Simulation summary

Within r2SCAN+U and HSE06, K₃CrO₄ in Fmm2 is found to have an elastic constant C11 of 55.2 GPa, an elastic constant C12 of 34.5 GPa, an elastic constant C13 of 19.2 GPa, an elastic constant C22 of 84.6 GPa, an elastic constant C23 of 18.9 GPa and an elastic constant C33 of 49.3 GPa.
Within HSE06, BaSrCu₃O₅ in Amm2 is found to have an atomic volume of 14.1 Å^3/atom.
Rb2VBr2Cl4 in I4/mmm was studied in r2SCAN+U+rVV10, where its magnetic moment equals 0.11 μB per atom.
Hf₅Ru₄Zn in P4/mmm was studied in r2SCAN, where its DOS at EF equals 0.15 per eV per atom.
Within r2SCAN, BaCuSi₂As₃ in Pnma is found to have a first-neighbor distance r(Si–Si) of 2.34 Å, a NN Si–As separation of 2.37 Å, a NN Cu–As separation of 2.46 Å and a NN Ba–As separation of 3.30 Å.
Sc₄In₃N₇ in I4/mmm (P = 6 GPa) was studied in HSE06, where its calculated Eg^dir equals 1.643 eV and its median energy of optical excitations equals 6.537 eV.
Ca₄Al₆PoO₁₂ in I4̄3m was studied in HSE06, where its calculated minimum vertical gap between the valence and conduction bands equals 3.69 eV, its calculated band gap with SOC equals 3.13 eV and its calculated minimum direct band gap with spin-orbit coupling equals 3.13 eV.
the CrB-type TaB (100) surface (9.8 Å thick film) was studied in PBEsol, where its vacuum work function equals 4.30 eV. When TaB (Cmcm) is measured, the work function is 2.89 eV.
AgScO₂ in P6₃/mmc was studied in r2SCAN, where its first-order pressure coefficient of the electronic gap equals 7.8 meV/GPa, its calculated volume deformation potential of the band gap aV equals -1.04 eV, its calculated slope of the minimum direct gap vs. ln(V/V0) equals -2.99 eV and its inverse volume compressibility equals 133 GPa.
Within r2SCAN with HSE06 band edges, a Cl substitutional on O in hexagonal InGaO₃ in P6₃/mmc (Wyckoff position 4f (1/3, 2/3, 0.09), most favorable growth conditions for the defect) (remark: further charges may be stable) is found to have a formation energy E_f of the defect with charge 0 for a Fermi level at the top of the valence band of 2.40 eV.
ScCo₂BC in Cmcm was studied in r2SCAN, where its bare intraband plasma frequency ħω_p equals 3.38 eV, its minimum unscreened plasma energy over polarizations equals 3.05 eV, its lowest plasmon energy equals 10.15 eV, its opaque-surface solar absorptance α_sol equals 44 %, its daylight transmittance of a 10 nm film equals 22 % and its hyperbolic spectral bandwidth Δ(ħω) equals 0.00 eV.
VMnAl₂ in F4̄3m (under uniaxial strain of -2% in the [110] direction) was studied in PET-OMat-S (machine-learned potential) (remark: without LO-TO splitting), where its ω_max(Γ) equals 404 cm-1.
Within rev-vdW-DF2, TiTaNi₂Si₂ in Amm2 is found to have an electronic density of states near the Fermi level (within about 0.4 eV) of 0.642 states/eV per atom.
Ba₂PtCu in P2₁/m was studied in r2SCAN, where its electronic density of states near the Fermi level (within about 0.2 eV) equals 0.601 states/eV per atom, its polycrystalline shear modulus in the Voigt-Reuss-Hill approximation equals 14.83 GPa, its modulus of elasticity (Hill average) equals 37.97 GPa, its energy per atom referenced to the R3m structure equals 18.57 meV atom⁻¹, its νH equals 0.280 and its speed of sound (longitudinal, polycrystalline) equals 2.601 km/s.
Conduction-band electrons in InGaN₂ in I4̄2d was studied in r2SCAN + SOC (remark: The undoped crystal's own electrons and holes change the coefficient by 10 μV/K or more up to 10¹⁸ per cm³ at 900 K, and the second set's often at heavier doping and lower temperature too. Those values hang on the gap, and on giving electrons and holes the same relaxation time. r2SCAN usually makes a gap too narrow. HSE06 gives these bands a gap of 1.50 eV), where its 900 K Seebeck coefficient when doped to 1e+18 carriers per cubic centimeter equals -326 uV/K and its 900 K Seebeck coefficient when doped to 1e+19 carriers per cubic centimeter equals -167 uV/K.
Within r2SCAN, AlB2-type YB2 in P6/mmm is found to have an αa (300 K) of 6.4 ppm/°C, a b-axis CTE at 300 K of 6.4 ppm/°C and an αc(300 K) of 7.3 ppm/°C. When it is measured, the linear thermal expansion coefficient is 9.4 10⁻⁶/K (in the basal plane, 300 to 900 K) and the linear thermal expansion coefficient is 8.5 10⁻⁶/K (along c, 300 to 900 K).